First-principles data

LaPt2Si2 [P4/nmm], interchange of one Pt atom and one Si atom, charge: 0 by DFT-r2SCAN => energy required to interchange two atoms on nearby lattice sites 1.42 eV
InAl2NP2 [I-4m2] by DFT-PBEsol (remark: without LO-TO splitting) => top zone-centre optical mode 484 cm⁻¹
ScTiCu4Zn2 [P4/mmm] by DFT-r2SCAN => number of 3d electrons per zinc atom in filled states 10, zinc 3d band centre (filled states only, Fermi level at zero) -7.25 eV
K2HgSnSe4 [I-42m], at 4 GPa by DFT-r2SCAN => unit cell dimension a 7.732 angstrom, c-axis lattice parameter 6.842 angstrom, ρ 5.792 g/cc, ⟨d_NN⟩ 2.736 angstrom, distance from selenium to the closest atom in its first coordination shell 2.537 angstrom, d_max from Se to its first coordination shell 2.691 angstrom [experiment: K2HgSnSe4 (tetragonal) at ambient pressure: density 5.256 g/cm³ (calculated from X-ray cell); K2HgSnSe4 (I-42m) at ambient pressure: a = 8.068, c = 6.95 Å (diffraction)]
α-O [C2/m] by BEEF-vdW (remark: doubtful: it relaxed to a cell whose proportions differ from the given one's by over 8%) => maximum local spin moment 0.821 μ_B
SrCuAs(10-12)/BeAl2O4(100) by r²SCAN+rVV10 with HSE06 band edges => VBO (SrCuAs relative to BeAl2O4) 4.32 eV, CBO (SrCuAs relative to BeAl2O4) -3.56 eV
CaPr2Ni2 [P-6m2] by DFT-r2SCAN => G-modulus 13 GPa, modulus of elasticity 34 GPa
K4AuHCl2 [P2/m] by DFT-HSE06 => lowest optical phonon frequency at Γ (imaginary shown as negative) 36.72 cm⁻¹
K2CdPu3O12 [P-1] by r²SCAN+U => energy above the convex hull 84 meV per atom, ρ 6.14 g/cc
La2Cu5Al12 [R-3m] by DFT-r2SCAN => interband ε_2 at 3 eV 14, interband ε_2 at 5 eV 6.9
Ca4AgGa3 [Pmm2] by DFT-r2SCAN => stiffness coefficient c11 40.5 GPa, stiffness coefficient c12 31.4 GPa, stiffness coefficient c13 28.9 GPa, stiffness coefficient c22 76.0 GPa, stiffness coefficient c23 28.9 GPa, stiffness coefficient c33 64.7 GPa
Zr2AsP [R3m] by DFT-r2SCAN => worst-axis resistivity scaling figure of merit ρ_0 × λ 147 ×10⁻¹⁶ Ω m²
Pmmn RuB2(110) on Pnma Sb2Se3(101) by r²SCAN+rVV10 (remark: this method failed a lab check: work of separation) => interfacial work of separation 1.36 J/m2
rhombohedral antimony, substitutional Pd, 1 in 32 by DFT-PBEsol => substitutional energy 0.05 eV
silicon tantalum scandium oxide glass (Ta/(Si+Ta+Sc) = 0.26, Sc/(Si+Ta+Sc) = 0.07) by DFT-r2SCAN (remark: a learned potential made the glass) => ΔE_form -2.950 eV per atom
non-crystalline Co-P-Y (16 at.% P and 8 at.% Y, balance Co) by DFT-r2SCAN (remark: a learned potential made the glass) => mass density 7.637 g/cc, per-atom formation energy -0.180 eV per atom
Mn2Bi [P4/nmm] by DFT-HSE06 (remark: not the ground state) => DOS within ~0.2 eV of E_F 0.247 states/eV per atom, spin polarization near E_F -2.64 %, shear modulus (VRH average) 22.48 GPa, E_VRH 59.05 GPa, elastic modulus C11 84.20 GPa, elastic modulus C12 34.57 GPa
YCuSe2 [P2/m], substitutional Fe on the Cu site, in the growth that favours it most by r²SCAN with HSE06 band edges => formation energy in the +2 charge state with the Fermi level at the valence band maximum 0.23 eV, formation energy in the +1 charge state with the Fermi level at the valence band maximum 0.34 eV, formation energy in the 0 charge state with the Fermi level at the valence band maximum 1.23 eV, formation energy in the -1 charge state with the Fermi level at the valence band maximum 2.90 eV
NaEuCr2O8 [I-4m2] by DFT-r2SCAN => average Bader charge of Na 0.90 e, average Bader charge of Eu 2.21 e, average Bader charge of Cr 2.20 e, average Bader charge of O -0.94 e
CaAgTeCl [R-3m] by rVV10 => electron band mass 0.24 m_0
Cs2Cu2SSe [Amm2] by r²SCAN+SOC (remark: doubtful) => hole effective mass (harmonic mean over directions) 0.667 m_0
TaWSe4 [P-6m2] by r²SCAN+rVV10 => average Bader volume of Ta 13.6 Å^3, average Bader volume of W 14.7 Å^3, average Bader volume of Se 25.2 Å^3
Hf2Ni on 3C-SiC(001) by DFT-r2SCAN => specific interface energy γ_i 1.21 J/m2
β-MnO2 [P42/mnm] by r²SCAN+U => calculated smallest direct gap 0.72 eV [experiment: band gap 0.26 eV (β)]
SrLa2Cu2O6 [I4/mmm] by r²SCAN+U => average Bader charge of Sr 1.58 e, average Bader charge of La 2.11 e, average Bader charge of Cu 1.08 e, average Bader charge of O -1.33 e
BaMgPtAl [R3m] by DFT-r2SCAN => electronic DOS at the Fermi energy 0.49 per eV per atom
CaAl2S4 (calcium thioaluminate) [Fddd], at 300 K by DFT-r2SCAN => median free path ℓ of the phonons that carry heat 22 nm, median phonon group velocity (heat-carrying modes) 3.2 km s⁻¹, median heat-carrier lifetime 6.1 ps
CaLaCoFeO6 [Pc] by r²SCAN+U => volume 11.1 A^3/atom
La2MnAl3 [P63/mmc] by DFT-r2SCAN => maximum integrated spin magnetization within an atomic sphere 3.94 μ_B, energy difference E_non-AM − E_AM between the most stable non-altermagnetic and altermagnetic orders -115 meV per magnetic atom
Rb2MnF5 [P4/mmm] by PET-OMat-S (machine-learned potential) => volume 20.2 A^3/atom
Al6C3N2 [R-3m] by DFT-HSE06 => volume 10.8 A^3/atom [experiment: volume 11.08 Å³/atom (diffraction)]
Li2MnGeO4 [Pmn21] by r²SCAN+U => calculated energy band gap 3.00 eV